{"compound": "Sr2CrNbO6", "space_group": "No. 12", "system": "under an applied pressure of 6 GPa", "method": "HSE06", "remark": "not the ground state", "cell volume per atom [Å³ per atom]": 11.8}
{"compound": "CuSnTe2", "space_group": "No. 166", "method": "r²SCAN", "cell volume per atom [Å³ per atom]": 25.4}
{"compound": "CsHfHTe2", "space_group": "No. 11", "method": "r2SCAN+rVV10", "cell volume per atom [Å³ per atom]": 31.5}
{"compound": "In3AlAs2SbP", "space_group": "Cm", "method": "PBEsol", "cell volume per atom [Å³ per atom]": 27.5}
{"compound": "LiVMoO4Cl", "space_group": "No. 11", "method": "r2SCAN+U", "cell volume per atom [Å³ per atom]": 15.2}
{"compound": "DyMn2", "space_group": "Cmcm", "method": "r²SCAN", "cell volume per atom [Å³ per atom]": 19.4}
{"compound": "Zr4AlAsN2", "space_group": "No. 187", "method": "AM05", "cell volume per atom [Å³ per atom]": 15.8}
{"compound": "SiC", "space_group": "No. 44", "system": "under an applied pressure of 10 GPa", "method": "r²SCAN", "cell volume per atom [Å³ per atom]": 10.4, "measured": "SiC (24-layer polytype, R3m) at ambient pressure: volume = 10.37 Å³/atom (diffraction)"}